crystal; space group; system; measured; theory; remark; result
AlP(110) (F-43m) with an YF3(010) (Pnma) overlayer; -; -; -; r2SCAN+rVV10; -; "work of interfacial separation 0.767 J/m2; shortest film–substrate distance 1.73 Å; interfacial dipole energy -1.07 eV"
BaNi2HfO6; R-3c; -; -; DFT (r2SCAN); -; magnetization M 0.2 μB/atom
LaCuOS(102) (P4/nmm)/AgLaOS(102) (P4/nmm); -; -; -; r2SCAN+rVV10 with HSE06 band edges; -; "valence band offset Ev(film) − Ev(substrate) 0.649 eV; conduction band offset Ec(film) − Ec(substrate) 1.11 eV"
3R-LaCuO2; -; missing copper atom; -; r2SCAN with HSE06 band edges; further charges may be stable; "(-/0) defect level above the top of the valence band 0.71 eV; (-/0) defect level below the bottom of the conduction band 3.16 eV"
Rb2K2AgAuAs2; Pm; -; -; DFT (r2SCAN); -; formation energy per atom -0.6 eV atom⁻¹
Fe4Zn; Fmmm; -; -; DFT (r2SCAN); -; incompressibility 152 GPa
TiCo2Se3; P21/m; nanosheet, 1 layer; -; DFT (r2SCAN); -; magnetization M 0.6 μB/atom
indium sulphide; Cm; -; In2S3 (β, I41/amd): band gap 2.0 eV (direct); DFT (r2SCAN); -; r2SCAN band gap before spin-orbit correction 1.39 eV
NaRuP2O7; C2; -; -; DFT (r2SCAN); -; mean Ru spin magnetic moment including the spin polarization it induces 1 μ_B
Sn(100) coating on TiO2(101) (rutile type); -; -; -; r2SCAN+rVV10; -; vertical distance across the interface 2.38 Å
Ti3AgS6; R-3; (11-20) surface plane, 11.7 Å film; -; r2SCAN+D3(BJ)-ATM; -; γ_surf 0.7 J/m2
ordered Sb2Se1.5S1.5; Pmc21; selenium on the antimony site, site 2b at 0.5 0.21 0.62; -; r2SCAN+rVV10 with HSE06 band edges; -; "ZPL (e⁻ capture at q = 0) 0.84 eV; relaxation energy for electron capture in charge state 0 0.60 eV; average phonon energy ⟨ħω⟩ for electron trapping at a defect of charge 0 12 meV; lower bound on the Huang–Rhys factor S for electron capture in charge state 0 50.4; classical barrier for nonradiative electron capture in the 0 charge state 0.02 eV"
zinc-blende GaP; F-43m; S on P's site next to a vacancy of P; -; hybrid DFT (HSE06); "the host may rearrange around S_P–v_P(0); S_P–v_P can rearrange into a lower defect; v_P can rearrange into a lower defect"; pair binding energy (energy cost of separating the pair) for S_{P}^{•} + v_{P}′ ⇌ (S_{P}–v_{P})^{×} 0.60 eV
C10H10O3; P-1; -; -; hybrid DFT (HSE06); -; theoretical bandgap 3.0 eV
ZrTa14Nb; Cmmm; -; -; DFT (r2SCAN); -; "magnitude of e²qQ/h at the Nb site 20.9 MHz; highest pure quadrupole resonance frequency of niobium 3.35 MHz"
Na3Sc3PuS8; R-3m; -; -; DFT (r2SCAN); -; volume magnetization μ0M 0.14 T
Yb2Sn2O7; Fd-3m; -; formation enthalpy -3008 kJ/mol (drop solution calorimetry with the oxides' enthalpies); DFT (r2SCAN); -; "energy above the convex hull 0.0 meV per atom; E_coh per atom 5.41 eV atom⁻¹; density 8.41 g cm⁻³; ΔHf (incl. SOC) -2.651 eV atom⁻¹"
Na3GaH6; Cmc21; -; -; r2SCAN shifted to the HSE06 gap; -; "RI at 589 nm (along a) 1.66; refractive index along the b axis at 589 nm 1.67; refractive index along the c axis at 589 nm 1.64"
IrPdNi4Ge4Si2; I4mm; -; -; DFT-PBEsol; -; volume per atom 14 Å³ per atom
CsRbAu2ZrTe4; P2; -; -; r2SCAN+rVV10; -; "energy above the convex hull 4 meV per atom; E_coh per atom 3.68 eV atom⁻¹; density 6.57 g cm⁻³; ΔHf (incl. SOC) -0.871 eV atom⁻¹"
Ca2MgNi2; C2/c; -; -; DFT (r2SCAN); -; formation energy per atom -0.1 eV atom⁻¹
strontium metavanadate; C2/c; -; -; DFT (r2SCAN); -; "percent change in lattice parameter a per 1% change in volume 0.06; relative change in lattice constant b (%) for a volume expansion of 1% 0.62; percent expansion of the c axis for 1% volume expansion 0.23"
CdIn2SiO6; R-3; -; -; DFT-PBEsol; -; static refractive index n(0) averaged over directions 2.200
CuVAs2S6; P1; -; -; r2SCAN+rVV10; -; incompressibility 44 GPa